Computed values

With DFT-r2SCAN, we obtain for tetragonal Mn2GdSi2 [No. 139] (+0.8% biaxial strain parallel to (001)) a mean atomic volume of 16.2 Å³ per atom.
Calculations on ZnInPSe [R3m] with r2SCAN+rVV10 yield a mean atomic volume of 24.1 Å³ per atom.
With rVV10, we obtain for rhombohedral Te3Se5O18 [No. 146] a mean atomic volume of 13.5 Å³ per atom.
With r2SCAN+rVV10, we obtain for monoclinic Hg2AgRbBr6 [No. 15] a mean atomic volume of 34.4 Å³ per atom.
With r2SCAN+rVV10, we obtain for monoclinic CoSrSb2 [No. 11] a mean atomic volume of 25.8 Å³ per atom.
Calculations on orthorhombic ZnPd6V2 [No. 69] with DFT-r2SCAN yield a mean atomic volume of 14.6 Å³ per atom.
Calculations on tetragonal Nb2NaKO6 [No. 123] with DFT-r2SCAN yield a mean atomic volume of 12.5 Å³ per atom.
Calculations on hexagonal Pd3Mo [No. 194] with DFT-HSE06 yield a mean atomic volume of 14.7 Å³ per atom.
Calculations on MnP-type NiSi [Pnma] (-2% uniaxial strain along [100]) with DFT-PBEsol yield a mean atomic volume of 11.7 Å³ per atom. Experiment gives unstrained NiSi (Pnma) a volume of 12.10 Å³/atom (diffraction).
Calculations on tetragonal Zr2CO [No. 123] with DFT-HSE06 yield a mean atomic volume of 12.3 Å³ per atom.
Calculations on triclinic Bi4MgO8 [No. 2] (+1% biaxial strain parallel to (001)) with r2SCAN+D3(BJ)-ATM yield a mean atomic volume of 15.3 Å³ per atom.
With DFT-r2SCAN, we obtain for tetragonal SnAu4Mn [No. 123] a mean atomic volume of 18.4 Å³ per atom.
With r2SCAN+rVV10, we obtain for triclinic C6H5O4N3 [No. 2] a mean atomic volume of 9.7 Å³ per atom. As measured, it has a volume of 10.06 Å³/atom (85 K, diffraction).
With DFT-r2SCAN, we obtain for orthorhombic GaCu4Y [No. 65] a mean atomic volume of 15.0 Å³ per atom.
With DFT-r2SCAN, we obtain for monoclinic Au2IrSc8 [No. 12] a mean atomic volume of 21.1 Å³ per atom.
With DFT-r2SCAN, we obtain for orthorhombic Ni2ZrY2 [No. 71] a mean atomic volume of 21.0 Å³ per atom.
With r2SCAN+rVV10, we obtain for monoclinic ScY3Sb4 [No. 13] a mean atomic volume of 28.5 Å³ per atom.
Calculations on trigonal RhNaRb2Cl6 [No. 164] with DFT-HSE06 yield a mean atomic volume of 29.5 Å³ per atom.
With r2SCAN+rVV10, we obtain for trigonal MoV3Se2Te6 [No. 156] a mean atomic volume of 24.4 Å³ per atom.
Calculations on monoclinic CaK2Cl6 [No. 12] with r2SCAN+rVV10 yield a mean atomic volume of 28.5 Å³ per atom.
Calculations on monoclinic GaInAlBAs4 [No. 6] with DFT-PBEsol yield a mean atomic volume of 21.4 Å³ per atom.
Calculations on monoclinic VNa2F6 [No. 12] with r2SCAN+U yield a mean atomic volume of 12.6 Å³ per atom.
With PET-OMat-S (machine-learned potential), we obtain for monoclinic NiZr4S8 [No. 12] a mean atomic volume of 20.3 Å³ per atom.
With DFT-r2SCAN, we obtain for KMoO3(IO3) [P21/c] a mean atomic volume of 15.6 Å³ per atom.